formula & symmetry & case & theory & remark & result & measured \\
\hline
Ag5PTe4 & Cmc21 & - & r²SCAN+rVV10 & - & net magnetic moment 0.00 μB per atom & - \\
HfZrSiN3 & I4mm & - & r²SCAN & - & density of states within about 0.2 eV of the Fermi level 0.128 states/eV per atom; Drude plasma energy (mean over directions) 4.082 eV; Drude plasma energy (in the basal plane) 4.816 eV; Drude plasma energy (along c) 1.895 eV; resistivity times mean free path, ρλ (mean over directions) 22.98 10⁻¹⁶ Ω m²; resistivity times mean free path, ρλ (in the basal plane) 16.56 10⁻¹⁶ Ω m² & - \\
cubic Mg$_2$Sn & - & - & PET-OMat-S (machine-learned potential) & - & volume 26.3 Å³ per atom & volume = 25.73 Å³/atom (diffraction) \\
Al$_2$CrSe$_2$S$_2$ & C2/m, #12 & - & r²SCAN+rVV10 & - & volume 22.6 Å³ per atom & - \\
La$_2$Pd$_6$B & P4/mmm, #123 & - & r²SCAN & - & net magnetic moment 0.00 μB per atom & - \\
CsTlPb$_2$F$_6$ & R3, #146 & - & r²SCAN+rVV10 & - & bulk modulus 33 GPa & - \\
LiV$_2$O$_4$ & Imma, #74 & - & r²SCAN+U & - & net magnetic moment 0.43 μB per atom & - \\
otavite (CdCO$_3$) & - & - & PBE0@PBE & - & calculated smallest direct gap 6.306 eV & - \\
AgCuTi & P3m1, #156 & - & PET-OMat-S (machine-learned potential) & - & bulk modulus 104 GPa & - \\
TaNbSSe3 & P3m1 & - & LDA & doubtful & density of states within about 0.4 eV of the Fermi level 0.670 states/eV per atom & - \\
Zr$_2$MoTc$_3$ & P6$_3$/mmc, #194 & - & r²SCAN & - & density 9.13 g/cm³; cohesive energy 6.25 eV/atom; states at Fermi level 1.082 per eV per atom & - \\
CsSnH$_3$ & R3m, #160 & - & r²SCAN+rVV10 & - & net magnetic moment 0.00 μB per atom & - \\
TlTaO$_2$I$_2$ & P4/mmm, #123 & - & r²SCAN+rVV10 & - & volume 25.2 Å³ per atom & - \\
kotulskite (PdTe) & P6$_3$/mmc, #194 & -0.75% biaxial strain in the (0001) plane & RPBE+SOC & - & density of states within about 0.2 eV of the Fermi level 0.502 states/eV per atom; mean Fermi velocity 5.481 10⁵ m/s & - \\
BiIBr$_3$ & F222, #22 & - & r²SCAN & - & calculated band gap 1.60 eV & - \\
Eu$_2$RhSi & Amm2, #38 & - & PBE & - & volume 24.8 Å³ per atom & - \\
CaGeB & P-6m2, #187 & - & r²SCAN & - & share of sunlight that a flat surface absorbs 60 %; plasmonic quality −ε1/ε2 at 555 nm 0.00; reflectance at 555 nm 23 %; transmittance of daylight through a film 10 nm thick 66 %; contrast of the reflectance between polarisations at 555 nm 1 points; ratio of the second-greatest to the greatest of the three principal plasma energies 1 & - \\
LiPd$_2$CuH & P4/mmm, #123 & - & r²SCAN & - & phonon-limited resistivity at 300 K along the best direction in r2SCAN 7.66 μΩ cm; ratio of the highest to the lowest resistivity by direction in r2SCAN 2.2; phonon-limited resistivity at 77 K by Ziman's formula in r2SCAN 0.86 μΩ cm; rise of the phonon-limited resistivity with temperature at 300 K 0.46 % per K; Drude lifetime of the electrons at 300 K in r2SCAN 13.1 fs; plasma energy in r2SCAN 5.56 eV & - \\
Li$_2$AgBiSe$_3$ & Cc, #9 & - & HSE06 & - & calculated band gap 1.76 eV & - \\
MgCd$_3$Zn$_2$S$_6$ & P3m1, #156 & lithium-on-cadmium substitution (LiCd) (site 2 of 3), 1 in 9 & PW91 & doubtful & net spin moment of the cell 0.231 μB; largest spin moment on one atom 0.043 μB & - \\
NiCuBe$_2$ & Fm-3m, #225 & - & PBE & - & net magnetic moment 0.00 μB per atom & - \\
CaCdBr$_4$ & P2/m, #10 & sheet, 1 layer & PET-OMat-S+D3(BJ) (machine-learned potential) & - & cleavage energy 0.19 J/m² & - \\
ReCoP$_2$ & P6$_3$/mmc, #194 & - & r²SCAN & - & volume 12.9 Å³ per atom & - \\
La$_2$ThS$_4$ & I-42d, #122 & - & r²SCAN & - & formation energy -2.31 eV per atom & - \\
Ca(OH)Br & P63mc & - & rev-vdW-DF2 & - & volume 17.2 Å³ per atom & - \\
Y$_2$CoAg & Fm-3m, #225 & - & PBE & - & density 6.65 g/cm³; cohesive energy 4.17 eV/atom; states at Fermi level 0.74 per eV per atom & - \\
KNiAsO$_4$ & R-3, #148 & - & r²SCAN+U & - & density 3.81 g/cm³ & - \\
Cs3NaAu4 & P4/mmm & - & r²SCAN & - & formation energy -0.30 eV per atom & - \\
NbTe2Cl6 & C2/m & - & r²SCAN+rVV10 & - & volume 30.0 Å³ per atom & - \\
Mg$_2$Mo$_3$O$_8$ & P3m1, #156 & - & r²SCAN & - & density 5.35 g/cm³; cohesive energy 5.67 eV/atom & - \\
BaSr$_2$RhO$_5$ & Immm, #71 & - & r²SCAN & - & density 6.06 g/cm³; energy above competing phases -1 meV/atom; cohesive energy 5.19 eV/atom & - \\
Nb$_4$ReRu$_3$ & Im-3m, #229 & - & r²SCAN & - & volume 15.9 Å³ per atom & - \\